Calculated properties

When ZrCO4 (I41/amd) is calculated with PET-OMAD-S (machine-learned potential), the S at 298.15 K is 69.96 J/(mol K).
We ran PET-OMAD-S (machine-learned potential) on potassium lutetium sulfide (KLuS2) (R-3m) and found that its S at 298.15 K is 149.36 J/(mol K).
When rock salt NaCl (Fm-3m) is calculated with GGA-PBEsol, the direction-averaged CLTE at room temperature is 37.34 ppm/K, the macroscopic Grüneisen parameter at room temperature is 1.642, the isobaric heat capacity C_p at room temperature is 50.42 J/(mol K) and the S at 298.15 K is 71.50 J/(mol K). Experimentally, NaCl (Fm-3m) has a linear thermal expansion coefficient of 40 10⁻⁶/K (cubic, single crystal, 298 K), a Grüneisen parameter of 1.6, a heat capacity of 50.5 J/(mol K) (298.15 K, evaluated compilation) and a standard entropy of 72.13 J/(mol K) (halite, 298 K).
We ran PBEsol, harmonic, at constant volume on wurtzite MgS (P63mc) and found that its constant-volume heat capacity at 298 K (PBEsol, harmonic approximation) is 43.8 J/(mol K). In experiments on MgS (Fm-3m), the heat capacity is 45.6 J/(mol K) (298 K).
When LaRu2Ge2 (I4/mmm) (element: Ge) is calculated with a learned potential, harmonic, on a structure that the potential relaxed and DFT didn't, the upper-to-lower edge frequency ratio of the lowest phonon band gap (machine-learning potential, 1 if no gap) is 1, the zero-point vibrational energy (ZPVE) from a machine-learning interatomic potential is 32.4 meV/atom, the vibrational entropy at 298 K by a learned potential is 163.0 J/(mol K), the MLIP-predicted mean germanium phonon frequency is 202 cm^-1 and the MLIP-predicted per-axis RMS thermal displacement of Ge atoms at 298 K is 0.070 Å.
When TlSe-type KInS2 (I4/mcm) is calculated with r2SCAN, quasi-harmonic to first order, at constant pressure, the heat capacity at constant pressure at room temperature (r2SCAN) is 96.0 J/(mol K).
We ran PET-OMat, harmonic (on a structure that the potential relaxed and DFT didn't) on Sc3TiFe2Si4 (Cm) and found that its upper-to-lower edge frequency ratio of the lowest phonon band gap (machine-learning potential, 1 if no gap) is 1.1, its zero-point vibrational energy (ZPVE) from a machine-learning interatomic potential is 46.8 meV/atom, its vibrational entropy at 298 K by a learned potential is 237 J/(mol K) and its harmonic phonon heat capacity at 298 K calculated with a machine-learned potential is 218 J/(mol K).
When ThSn2 (Cmcm) (element: Sn) is calculated with PBEsol, harmonic, at constant volume, the constant-volume heat capacity at 298 K (PBEsol, harmonic approximation) is 73.2 J/(mol K).
When ordered Ga0.75Al0.25P (R3m) is calculated with PET-OMAD-S (machine-learned potential), the lowest ω_opt(Γ) (< 0 if imaginary) is 60.68 cm^-1, the direction-averaged CLTE at room temperature is 4.462 ppm/K, the in-plane (⊥ c) coefficient of linear thermal expansion at room temperature is 3.989 ppm/K, the linear thermal expansion coefficient parallel to the c axis at room temperature is 5.408 ppm/K, the macroscopic Grüneisen parameter at room temperature is 0.598 and the isobaric heat capacity C_p at room temperature is 43.40 J/(mol K).
We ran GGA-PBEsol on scheelite-type CaMoO4 (I41/a) and found that its lowest ω_opt(Γ) (< 0 if imaginary) is 103.1 cm^-1, its direction-averaged CLTE at room temperature is 12.48 ppm/K, its macroscopic Grüneisen parameter at room temperature is 1.246, its isobaric heat capacity C_p at room temperature is 115.08 J/(mol K) and its S at 298.15 K is 123.12 J/(mol K). As measured, CaMoO4 (I41/a) has a linear thermal expansion coefficient of 15.9 10⁻⁶/K (scheelite, polycrystal, 298 to 1123 K, dilatometry), a Grüneisen parameter of 0.884 (293 K, Hill average from single-crystal elastic constants), a heat capacity of 114.3 J/(mol K) (single crystal, 298 K) and a standard entropy of 122.6 J/(mol K) (298.15 K, evaluated compilation).
When GaAlN2 (R3m) is calculated with GGA-PBEsol, the S at 298.15 K is 52.40 J/(mol K).
When WRu2Al (Fm-3m) is calculated with GGA-PBEsol, the lowest ω_opt(Γ) (< 0 if imaginary) is 148.4 cm^-1, the direction-averaged CLTE at room temperature is 7.737 ppm/K, the macroscopic Grüneisen parameter at room temperature is 2.312, the isobaric heat capacity C_p at room temperature is 96.12 J/(mol K) and the S at 298.15 K is 126.00 J/(mol K).